hcp silver [P6₃/mmc], at 1.5 GPa by SCC-DFTB (tight binding) -> atomic volume 19.0 A^3/atom [lab value: Ag (P63/mmc) at ambient pressure: volume 17.81 Å³/atom (diffraction)]
CrVO3 [R32], element: V by PBEsol+U+V (U and V by linear response) -> PBEsol+U+V max. site moment 2.48 μ_B
trigonal BeCo₂O₄ [P3̄m1] by DFT-r2SCAN -> atomic volume 8.1 A^3/atom
L21 Cu₂ZnAl [Fm3̄m] by DFT-r2SCAN -> theoretical density 7.21 g/cm3, energy relative to competing phases 12 meV/atom, cohesive energy (E_coh) 3.39 eV atom⁻¹, N(E_F) 0.17 per eV per atom
La(CN2)I [P21/m] by r2SCAN+rVV10 -> theoretical density 5.10 g/cm3, cohesive energy (E_coh) 5.76 eV atom⁻¹
trigonal La₂Se₂S [P3̄m1] by DFT-r2SCAN -> formation energy per atom -2.27 eV atom⁻¹
orthorhombic CaYB₃C₂ [Amm2] by DFT-PBEsol -> theoretical density 3.68 g/cm3, N(E_F) 0.27 per eV per atom
rhombohedral NaLi₂AlF₆ [R3] by DFT-r2SCAN -> theoretical density 2.96 g/cm3, energy relative to competing phases 36 meV/atom, cohesive energy (E_coh) 4.73 eV atom⁻¹
rhombohedral sodium indate (NaInO₂) [R3̄m] by DFT (LDA) -> calculated minimum direct band gap 2.204 eV [lab value: band gap 3.9 eV (rhombohedral delafossite, powder, diffuse reflectance spectroscopy)]
rhombohedral NaNCO [R3m] by WC -> calculated E_gap 4.54 eV
tetragonal HfZrCN [P4/mmm] by SevenNet-0 (machine-learned potential) -> elastic tensor component C44 107.4 GPa, Poisson's ratio ν_H in the Hill approximation 0.283, polycrystalline P-wave velocity 6.543 km s⁻¹, polycrystalline transverse sound velocity 3.602 km s⁻¹, Θ_D (elastic) 515.7 K
rhombohedral carbon (C) [R3̄m] by DFT (LDA) -> atomic volume 9.0 A^3/atom [lab value: C (Fd-3m): volume 5.67 Å³/atom (313 K, diffraction)]
monoclinic Li₆Pr₂BC [C2/m] by r2SCAN+rVV10 -> theoretical density 2.63 g/cm3, energy relative to competing phases 19 meV/atom, N(E_F) 0.44 per eV per atom
half-Heusler ZrNiGe [F4̄3m] by DFT-PBEsol (remark: doubtful) -> static relative permittivity 25.2
tetragonal RbMnSb [P4/nmm] by DFT-HSE06 -> calculated minimum direct band gap 1.723 eV, maximum atom-resolved spin moment 4.298 μ_B [lab value: ordered moment 4.22 μB (for Mn, at 9.9 K, by neutron diffraction)]
tetragonal Mg₃Cd₄Pb₅ [P4/mmm] by DFT-r2SCAN -> atomic volume 25.3 A^3/atom